Crystal; Space group; System; Method; Remark; Result
Ba1 I3 In1; Pnma; -; an estimate of Ce³⁺'s light (PBEsol ΔSCF and a learned potential's force constants); -; "estimated Ce³⁺ Stokes shift 0.28 eV; estimated bandwidth of each component of the Ce³⁺ emission doublet at 300 K 200 meV"
ordered Ga0.125Al0.875N; Cm; Mg at the Al position, site 2a at 0.09 0 0.67, in the growth that favours it most; r2SCAN with HSE06 band edges; further charges may be stable; "defect formation energy of the 0 charge state for EF at the valence band edge 2.12 eV; defect formation energy of the -1 charge state for EF at the valence band edge 3.15 eV"
C2 Fe2 Sr1; I4/mmm; -; r2SCAN meta-GGA; -; "G 68.3 GPa; modulus of elasticity 168 GPa; Poisson's ratio ν 0.23; crystallographic density Dx 5.71 g/cm³; bulk modulus of elasticity 102 GPa; universal anisotropy 1.8"
Cu1 Ga3 P2 Se2; P-4m2; -; HSE06 hybrid DFT; -; calculated band gap 1.57 eV
Cu3 Ni4 O12 Y1; Im-3; -; r2SCAN+U; -; "G 95.8 GPa; modulus of elasticity 249 GPa; Poisson's ratio ν 0.30; crystallographic density Dx 6.32 g/cm³; bulk modulus of elasticity 209 GPa; universal anisotropy 0.00"
Cr1 Ga4; Im-3m; -; SevenNet-0 (machine-learned potential); -; average volume per atom 18.2 Å³/atom
ordered In0.5Ga0.5As; I-42d; -; r2SCAN+rVV10 and r2SCAN; -; "conduction-band Fröhlich electron–phonon coupling constant 0.052; stabilisation energy of the electron polaron 1.6 meV; electron polaron effective mass 0.033 m₀; Fröhlich coupling constant α for holes 0.177; h⁺ polaron binding energy 5.5 meV; effective LO phonon energy ħω_LO 31 meV"
B4 Dy1 W1; Pbam; -; r2SCAN meta-GGA; -; "elastic modulus c44 219 GPa; elastic modulus c55 217 GPa; elastic modulus c66 222 GPa"
CaFe2O4-type SrY2O4(100) on a TiO2(110) (P4_2/mnm) substrate; -; -; r2SCAN+rVV10 with HSE06 band edges; -; "valence band offset (SrY2O4 relative to TiO2) 0.634 eV; conduction band offset (SrY2O4 relative to TiO2) 2.56 eV"
Au2 Ni1 Sc3 Zn3; P-62m; -; r2SCAN meta-GGA; -; Fermi-level density of states g(EF) in the presence of SOC 0.71 per eV per atom
In1 Sb1 Sn1; P6_3mc; -; r2SCAN meta-GGA; -; lowest optical phonon frequency at Γ (imaginary shown as negative) 45.59 cm-1
Ga1 Mn8 Nb3; P3m1; -; r2SCAN meta-GGA; -; "orbital-resolved DOS at EF for Nb 4d (eV⁻¹ per Nb atom) 0.94; orbital-resolved DOS at EF for Mn 3d (eV⁻¹ per Mn atom) 0.62; orbital-resolved DOS at EF for Ga 4s (eV⁻¹ per Ga atom) 0.022; orbital-resolved DOS at EF for Ga 4p (eV⁻¹ per Ga atom) 0.18"